Calculated properties

## Ti2MnCo in Fm-3m
DFT (r2SCAN) results
interband ε2 (3 eV): 26
interband ε2 (5 eV): 10

## LaYRu in P21/c
DFT (r2SCAN) results
plasma frequency: 1.60 eV
rms Fermi velocity: 2.43 ×10⁵ m/s
resistivity times mean free path: 50.7 ×10⁻¹⁶ Ω m²
lowest plasma frequency: 1.40 eV
highest plasma frequency: 1.87 eV
resistivity times mean free path along best axis: 37.3 ×10⁻¹⁶ Ω m²

## IrPTe in Pbca, phosphorus monovacancy
hybrid DFT (HSE06) results
transition level above valence band (+1/0): 0.89 eV
transition level below conduction band (+1/0): 0.64 eV
transition level above valence band (0/-1): 1.13 eV
transition level below conduction band (0/-1): 0.40 eV
transition level above valence band (-1/-2): 1.36 eV
transition level below conduction band (-1/-2): 0.17 eV

## Ba2ZnWO6 in Fm-3m, +2.4% biaxial strain in the (110) plane
hybrid DFT (HSE06) results
lowest optical phonon at the zone centre (negative if imaginary): 61.04 cm⁻¹

## TiTeO4 in Pna21
r²SCANh results
calculated band gap: 3.19 eV

## wolframite-type MgWO4 in P2/c
PBE+U results
formation energy: -2.56 eV per atom
expt.: formation enthalpy -1516 kJ/mol (298 K)

## MgHg2Cl6 in P-1
r²SCAN+rVV10 results
volume: 24.9 Å³ per atom

## Na4U3S8 in R-3m
r²SCAN+rVV10 results
sizes of spin moments (with spin-orbit coupling, U): 1.79 μB
net spin moment (with spin-orbit coupling): 5.67 μB per formula unit

## HfB2 (10-11) (P6/mmm) contact to GaP (110) (F-43m)
r²SCAN+rVV10 with HSE06 band edges results
remark: this method failed a lab check: a barrier's change between two metals on one substrate
electron barrier: 1.05 eV
hole barrier: 1.16 eV

## Cd(OH)Br in P63mc
HSE06+D3 results
volume: 15.8 Å³ per atom

## Er2Si2O7 in C2/m, at 300 K
DFT (r2SCAN) results
lattice thermal conductivity: 8.5 W/(m K)
isotopically pure lattice thermal conductivity: 8.6 W/(m K)
lattice thermal conductivity in 100 nm grains: 5.1 W/(m K)
lattice thermal diffusivity: 3.8 mm²/s
isochoric heat capacity: 2.23 MJ/(m³ K)
heat capacity weighted anharmonic linewidth percent of frequency: 1.7
expt.: thermal conductivity 4.6 W/(m K) (polycrystal, 295 K, steady-state thermoreflectance)

## CuV6O15 in P1
r²SCAN+U shifted to the HSE06 gap results
refractive index at long wavelengths: 2.73
electronic permittivity: 7.44
refractive index at 589 nm: 2.73
birefringence at long wavelengths: 0.311
birefringence at 589 nm: 1.048
onset of direct absorption at 1 per μm: 0.88 eV

## Y4Pd3Si in Pmm2
DFT (r2SCAN) results
resistivity times mean free path along worst axis: 49.5 ×10⁻¹⁶ Ω m²

## Ga2TeS2 in Cc, tellurium-on-sulfur antisite defect, site 4a at 0.03 0.41 0.11
r²SCAN+rVV10 with HSE06 band edges results
unpaired electrons (charge +1): 1
unpaired electrons (charge 0): 0.00
unpaired electrons (charge -2): 0.00

## Bf-TiB
DFT (r2SCAN) results
wavelength (dip in reflectance): 520 nm
reflectance (dip in reflectance): 40 %

## InAl3P2As2 in R3m, (11-20) surface, 10.0 Å film
rev-vdW-DF2 results
remark: doubtful: it includes the strain energy of another functional's geometry
surface energy: 0.87 J/m²

## Ni2PdPt in P4/mmm
DFT (r2SCAN) results
interband ε2 (0.5 eV): 70
interband ε2 (0.75 eV): 37
interband ε2 (1 eV): 38
interband ε2 (1.25 eV): 36
interband ε2 (1.5 eV): 33
interband ε2 (2 eV): 20

## Rb2Ag2ThO4 in C2/m
SevenNet-l3i5 (machine-learned potential) results
lowest optical phonon at the zone centre (negative if imaginary): 50.28 cm⁻¹

## Ru2Pt in C2/c
r²SCAN+rVV10 results
density of states within about 0.2 eV of the Fermi level: 0.995 states/eV per atom

## K2U2O7 in P21/c
r²SCAN shifted to the HSE06 gap results
refractive index at 589 nm (along b): 1.94
refractive index at 589 nm (nearly perpendicular to the bc plane): 1.98
refractive index at 589 nm (at 8° from c): 1.99

## SrMgGe in Pnma, hydrogen in an interstitial position
hybrid DFT (HSE06) results
transition level above valence band (0/-1): 0.00 eV
transition level below conduction band (0/-1): 0.39 eV

## WFe5Si4 in P4/mmm
DFT (r2SCAN) results
magnetic moment: 0.00 μB per atom

## Y2P4O13 in C2221, electron transport
HSE06 + SOC results
Seebeck coefficient at 900 K (doping 1e+18 per cm³): -559 μV/K
Seebeck coefficient at 900 K (doping 1e+19 per cm³): -362 μV/K
Seebeck coefficient at 900 K (doping 1e+20 per cm³): -174 μV/K
Seebeck coefficient at 900 K (doping 1e+21 per cm³): -35 μV/K

## AgGa0.1Al0.9O2 in R-3m, random alloy
DFT (r2SCAN) results
formation energy: -2.10 eV per atom

## Sc4Co2Ga5 in P2/m
DFT (r2SCAN) results
site moments (Co): 1.21 μB

## Y2Zn5Ga3 in Ibam
DFT (r2SCAN) results
plasma frequency: 4.97 eV
rms Fermi velocity: 7.75 ×10⁵ m/s
resistivity times mean free path: 16.6 ×10⁻¹⁶ Ω m²
lowest plasma frequency: 4.70 eV
highest plasma frequency: 5.33 eV
resistivity times mean free path along best axis: 13.9 ×10⁻¹⁶ Ω m²

## TlIF6 in R-3m, on the lattice of CsIF6
hybrid DFT (HSE06) results
calculated band gap: 4.88 eV

## Sr2MgIn3 in Fmmm
DFT (r2SCAN) results
absorption of a small sphere in water (400 to 700 nm): 23 μm²/μm³
absorption of a small sphere in water (700 to 1350 nm): 4.2 μm²/μm³

## W8Cr in I4/mmm
DFT (r2SCAN) results
resistivity times mean free path along worst axis: 10.3 ×10⁻¹⁶ Ω m²

## Nb2CoZn in P4/mmm
DFT (PBEsol) results
density of states within about 0.2 eV of the Fermi level: 0.797 states/eV per atom
mean Fermi velocity: 3.066 10⁵ m/s
shear modulus (Hill average): 66.71 GPa
Young's modulus (Hill average): 178.2 GPa
elastic constant C11: 279.0 GPa
elastic constant C12: 120.9 GPa

## ZrTi5Zn6 in Immm
DFT (r2SCAN) results
mean Bader charge (Zr): 1.08 e
mean Bader charge (Ti): 1.08 e
mean Bader charge (Zn): -1.08 e

## zircon-type LuVO4, electron transport
r²SCAN + SOC results
highest power factor over relaxation time (300 K): 4.5 ×10¹⁰ W/(m K² s)
highest power factor over relaxation time (600 K): 12 ×10¹⁰ W/(m K² s)
highest power factor over relaxation time (900 K): 20 ×10¹⁰ W/(m K² s)